formula, symmetry, case, expt., theory, remark, result
rock-salt stannous telluride, #225, -, "bulk modulus = 43.5 GPa (cubic, 300 K)", PBE, -, bulk elastic modulus 41 GPa
MnF2 (manganous fluoride), #164, -, MnF2 (P42/mnm): volume = 13.10 Å³/atom (diffraction), r2SCAN+U, -, cell volume per atom 13 Å^3/atom
LiMgPt2, #225, -, -, r²SCAN, -, resistivity ρ at 300 K 3 μΩ cm
In2Ga2SSe3, Cm, "sheet, 2 layers", -, PBE+D3(BJ), -, energy of cleavage 0.3 J m⁻²
cubic scandium(III) fluoride, -, -, "density = 2.53 g/cm³ (293 K), cohesive energy = 5.86 eV per atom (heats of formation)", r²SCAN, -, density 2.59 g/cc; signed distance to the hull of all other phases (positive above) -4220 meV/atom; cohesive energy 5.92 eV per atom
vacancy-ordered double perovskite rubidium hexabromotellurate(IV), -, -, -, r²SCAN, -, cell volume per atom 36 Å^3/atom
Co3RuSc2Si4, #115, -, -, r²SCAN, -, formation energy -0.7 eV per atom
NiO2 (nickel(IV) oxide), #58, -, -, r2SCAN+rVV10, -, cell volume per atom 8 Å^3/atom
In2NaRh, #63, -, -, r²SCAN, -, modulus of rigidity 22 GPa; tensile modulus 59 GPa
Cl4GaSc, #13, -, -, HSE06, -, computed E_g^dir 3.85 eV
AgCl6LuMg, #149, -, -, r2SCAN+rVV10, -, net magnetic moment μ 0.0 μ_B/atom
BaCaPb, #129, -, -, HSE06 with spin-orbit coupling, -, "HSE06+SOC band gap 0.25 eV; E_inv (HSE06, negative for inverted bands) 0.27 eV"
Mn2NiO6Re, #146, -, -, r2SCAN+U, -, density 6.82 g/cc
GaAl2P3, P3m1, on the lattice of GaAl2As3, -, PBE, doubtful, static dielectric constant 13
MoNNb, #156, -, -, PBEsol, -, "product of resistivity and electron mean free path, averaged over directions 7.001 10⁻¹⁶ Ω m²; basal-plane resistivity scaling figure of merit (ρ_0λ) 7.460 10⁻¹⁶ Ω m²; ρ_0λ along c 6.233 10⁻¹⁶ Ω m²; VRH Poisson's ratio 0.330; longitudinal sound velocity v_l (polycrystalline) 6.601 km s⁻¹; transverse elastic wave velocity in the polycrystal 3.325 km s⁻¹"
MgIrSb, F-43m, -, -, PBE, -, density 9.11 g/cc; signed distance to the hull of all other phases (positive above) -13 meV/atom; cohesive energy 4.21 eV per atom; density of states at the Fermi energy 0.62 per eV per atom